| crystal | symmetry | case | measured | theory | remark | result |
|---|---|---|---|---|---|---|
| monoclinic indium niobate | P2/c | indium on the niobium site | - | HSE06 | - | transition level above valence band (+4/+3) 0.23 eV; transition level below conduction band (+4/+3) 4.64 eV; transition level above valence band (+3/+2) 0.48 eV; transition level below conduction band (+3/+2) 4.39 eV; transition level above valence band (+2/0) 1.15 eV; transition level below conduction band (+2/0) 3.73 eV |
| cubic ZnAl5S8 | F-43m | chlorine substitutional on sulfur (next to 3 Al and 1 Zn), on 1 of 32 sublattice sites | - | PBEsol | - | substitution energy 0.68 eV |
| rhombohedral Sr7Hf(BO3)6 | R-3 | lanthanum substitutional on strontium, Wyckoff site 3a, (x, y, z) = (0, 0, 0), atomic chemical potentials minimizing the defect formation energy | - | r²SCAN with HSE06 band edges | further charges may be stable | formation energy with Fermi level at valence band top (charge +1) -3.55 eV |
| orthorhombic MgFeSiO4 | Pnma | - | - | HSE06 | - | sizes of the largest moments within atomic spheres (Fe) 3.47 μB |
| FeIr | I41/amd | - | - | r²SCAN + spin-orbit coupling | - | magnetic anisotropy constant 8.60 MJ/m³; magnetic anisotropy energy 1.4 meV per magnetic atom |
| rhombohedral K3Pm3US8 | R-3m | - | - | r²SCAN+rVV10 | - | distance to the next valence band of its spin 0.05 eV |
| rhombohedral ordered Ba0.75Sr0.25Si2 | R32 | - | - | r2SCAN | - | bulk modulus 58 GPa |
| monoclinic In4SnO8 | C2/m | under uniaxial strain of -2.4% in the [001] direction, other dimensions fixed | - | DD-RSH-CAM | - | calculated band gap 4.27 eV |
| rhombohedral HfVO3 | R-3 | - | - | r2SCAN | - | largest atomic moment 2.15 μB; magnetisation 0.00 T; lead of parallel spins over the best other order -154 meV per magnetic atom |
| tetragonal NbRu2Cu | P4/mmm | - | - | PBEsol | - | volume 13.8 Å³ per atom |
| monoclinic Cu5Sn2S7 | C2 | neutral tin vacancy, under tin-rich conditions | - | r2SCAN | - | unrelaxed formation energy 3.68 eV |
| orthorhombic Ce3O4Br | Cmcm | - | - | r²SCAN+U | - | magnetisation 0.22 T |
| tetragonal Co2RuGa4 | P4/mmm | - | - | r2SCAN | - | formation energy -0.23 eV per atom |
| Y(0001)–ML Bi2Te3 interface | - | - | - | r²SCAN+rVV10 | the sheet didn't stay whole | unrelaxed work of separation 3.782 J/m²; spacing 2.17 Å; work function of the contact 3.369 eV; change of vacuum level on adding the sheet 1.141 eV |
| C24H12B2N4S4 | P-1 | - | volume 12.65 Å³/atom (173 K, diffraction) | vdW-DF3-opt1 | - | volume 11.7 Å³ per atom |
| (100) monoclinic In6GaBi2 surface | C2/m | d_slab = 9.2 Å | - | r²SCAN+D4+SOC | doubtful: it includes the strain energy of another functional's geometry | surface energy 0.37 J/m² |
| triclinic RhVSe4 | P-1 | - | - | r²SCAN+rVV10 | - | volume 20.2 Å³ per atom |
| (120) triclinic C7H12 surface | P-1 | - | - | r²SCAN+rVV10 | - | surface ionization energy 5.19 eV |
| tetragonal CaAg2SnS4 | I-42m | - | - | r²SCAN+rVV10 | - | percent change of axes for 1 percent of volume (a) -0.16; percent change of axes for 1 percent of volume (c) 1.32 |
| monoclinic LiInPaSe3 | P21/m | - | - | r²SCAN+rVV10 | - | energy above hull 96 meV/atom; cohesive energy 4.40 eV/atom; density 5.84 g/cm³; formation energy with spin-orbit coupling -1.188 eV/atom |
| orthorhombic ordered NiSn0.5Ge0.5 | Pbcm | - | - | r2SCAN | - | formation energy -0.22 eV per atom |
| rhombohedral RbRhSe2 | R-3m | - | - | HSE06 | - | calculated band gap 1.78 eV |
| VRh2Zn | Pmmm | (011) surface, ending in VZn over 2 Rh | - | r2SCAN | - | outer atoms move out from slab middle (Zn) 0.13 Å; outer atoms move out from slab middle (V) -0.10 Å |
| orthorhombic BaSiN2(010)/cubic ZnS(110) interface | - | - | - | r²SCAN+rVV10 with HSE06 band edges | - | valence offset (film less substrate) 3.04 eV; conduction offset (film less substrate) 3.77 eV |
| orthorhombic Sr4Bi2S | Cmce | - | - | r²SCAN + spin-orbit coupling | The undoped crystal's own electrons and holes change the coefficient by 10 μV/K or more up to 10¹⁸ per cm³ at 900 K, and the second set's often at heavier doping and lower temperature too. Those values hang on the gap, and on giving electrons and holes the same relaxation time. r2SCAN usually makes a gap too narrow. HSE06 gives these bands a gap of 0.62 eV | undoped conductivity over relaxation time (a, 600 K) 0.0034 ×10¹⁸ per Ω m s; undoped conductivity over relaxation time (a, 900 K) 0.050 ×10¹⁸ per Ω m s; undoped conductivity over relaxation time (b, 600 K) 0.0041 ×10¹⁸ per Ω m s; undoped conductivity over relaxation time (b, 900 K) 0.058 ×10¹⁸ per Ω m s; undoped conductivity over relaxation time (c, 600 K) 0.0045 ×10¹⁸ per Ω m s; undoped conductivity over relaxation time (c, 900 K) 0.074 ×10¹⁸ per Ω m s |
| orthorhombic LaNiIn4 | Cmcm | - | - | r2SCAN | - | elastic constant (C11) 120 GPa; elastic constant (C12) 40.4 GPa; elastic constant (C13) 61.1 GPa; elastic constant (C22) 120 GPa; elastic constant (C23) 47.1 GPa; elastic constant (C33) 107 GPa |
| monoclinic Y3Cu2Zn4 | C2/m | - | - | r2SCAN | - | elastic constant (C44) 32.0 GPa; elastic constant (C55) 23.2 GPa; elastic constant (C66) 32.3 GPa; elastic constant (C15) -12.7 GPa; elastic constant (C25) -4.2 GPa; elastic constant (C35) -18.6 GPa |
| Ca4CuAgN2 | Amm2 | - | - | HSE06 | - | calculated band gap 0.00 eV |
| cubic TiNiCo4 | F-43m | - | - | r2SCAN | doubtful | lowest optical phonon at the zone centre (negative if imaginary) 15.48 cm⁻¹ |
| rhombohedral Sc2CSe | R-3m | - | - | r2SCAN | - | interband ε2 (0.5 eV) 0.02; interband ε2 (0.75 eV) 0.22; interband ε2 (1 eV) 3.9; interband ε2 (1.25 eV) 6.1; interband ε2 (1.5 eV) 7.4; interband ε2 (2 eV) 11 |
| monoclinic cadmium arsenate | P21/c | molybdenum substitutional on arsenic, 4e Wyckoff site, (x, y, z) = (0.39, 0.09, 0.19) | - | DD-RSH-CAM | - | transition level above valence band (+1/0) 5.30 eV; transition level below conduction band (+1/0) 0.04 eV |
| monoclinic YBSe3 | P21/c | - | - | r2SCAN | - | electron density of states mass 1.6 m_e; effective density of conduction states at 300 K 4.9e+19 per cm³; distance to the next conduction band 0.00 eV; hole mass 1.2 m_e; hole density of states mass 2.2 m_e; effective density of valence states at 300 K 8.4e+19 per cm³ |